According to HSE06, monoclinic ZrO2 (P21/c) has a calculated band gap of 5.21 eV. Measurements on ZrO2 (P21/c) find a band gap of 5.5 eV.
According to HSE06, a film, in (010) orientation, of gallium aluminum nitride (GaAl2N3) (film thickness ~14 Å, {110}-oriented with respect to the parent cubic axes, Sc in place of the outermost Al) has an electron affinity (EA) of 1.63 eV.
At the HSE06+SOC level, electrons in BaSrF4 (I41/amd) shows a peak relaxation-time-normalized power factor at 300 K of 3.0 ×10¹⁰ W/(m K² s), a peak relaxation-time-normalized power factor at 600 K of 8.3 ×10¹⁰ W/(m K² s) and a peak relaxation-time-normalized power factor at 900 K of 15 ×10¹⁰ W/(m K² s).
According to HSE06+SOC, InAs/MgSe0.875Te0.125 on InAs(110) has a barrier height for holes going from InAs to MgSe0.875Te0.125 of 1.396 eV, a calculated energy gap of InAs of 0.300 eV and a calculated energy gap of MgSe0.875Te0.125 of 2.948 eV.
According to r²SCAN+rVV10, barium selenide (100) [Fm-3m] on silicon (111) [Fd-3m] has a shortest interfacial contact distance of 2.45 Å.
According to r2SCAN, manganese platinum sulfide (Mn3PtS6) (C2/m, no. 12) has a maximum local moment m_max of 4.16 μ_B, a saturation magnetization of 0.00 T, a Fermi-level spin polarization magnitude of 0.00 % and an energy by which FM order is favored over the best competing order of -14 meV per magnetic atom.
At the r2SCAN level, the Sc-Zr-Al compound ScZr2Al (P4/mmm, no. 123) shows a magnitude of the Zr quadrupole coupling constant of 14.5 MHz, a Zr NQR frequency ν_NQR (highest line) of 3.94 MHz, a main component Vzz of the EFG tensor at Al of -0.34 ×10²¹ V/m², an Al quadrupolar asymmetry parameter ηQ of 0.00, a magnitude of the Al quadrupole coupling constant of 1.20 MHz and an Al NQR frequency ν_NQR (highest line) of 0.359 MHz.
At the r²SCAN+U level, Li2Fe3SnO8 (Cc) shows an arithmetic mean of the phonon frequencies of 375 cm-1, a Debye temperature from the mean phonon frequency of 720 K, a maximum phonon gap width Δω_max of 28 cm-1, a ZPE of 69.8 meV per atom and a specific heat capacity at constant volume cV (T = 298 K) of 0.614 J/(g K).
According to r2SCAN, Pr4Zn3Si5 (P-6m2) (remark: 4f moments left out) has a magnetization M of 0.00 μB per atom.
At the GFN1-xTB (tight binding) level, In4NPAs2 (P3m1, no. 156) (at a pressure of 2 GPa) shows a volume per atom of 23.8 Å3/atom.
At the HSE06 level, the (110) face of silver tantalum telluride (Ag3TaTe4) (P-43m, no. 215) (a half layer of Ag2Te2 termination above AgTaTe2, from the bulk band edges) shows a VBM depth below vacuum of 4.78 eV.
At the r2SCAN level, Ta2Co on H-terminated diamond (001) shows an interfacial energy of 3.05 J m-2.
According to r²SCAN+rVV10, the (105) surface of Sr3SiCl2 (Immm) has a surface energy per unit area of 0.44 J m-2.
According to r2SCAN, strontium niobium nickel arsenide (SrNbNiAs2) (I-4m2, no. 119) has a magnitude of the Nb quadrupole coupling constant of 23.5 MHz, a Nb NQR frequency ν_NQR (highest line) of 3.91 MHz, a main component Vzz of the EFG tensor at Ni of 2.72 ×10²¹ V/m², a Ni quadrupolar asymmetry parameter ηQ of 0.00, a magnitude of the Ni quadrupole coupling constant of 10.7 MHz and a Ni NQR frequency ν_NQR (highest line) of 5.33 MHz.
At the HSE06 level, Si2Se3S (Cm, no. 8) shows an ε_inf of 4.44, a refractive index of 2.11, a double refraction of 0.425, a reflectivity below the band gap of 0.127 and an electronic part of the polarisability (αel) of 20.8 Å³ per formula unit.
According to r2SCAN, the Ti-Cu-Zn compound TiCu8Zn2 (C2/m, no. 12) has a DOS(EF) of 0.38 per eV per atom.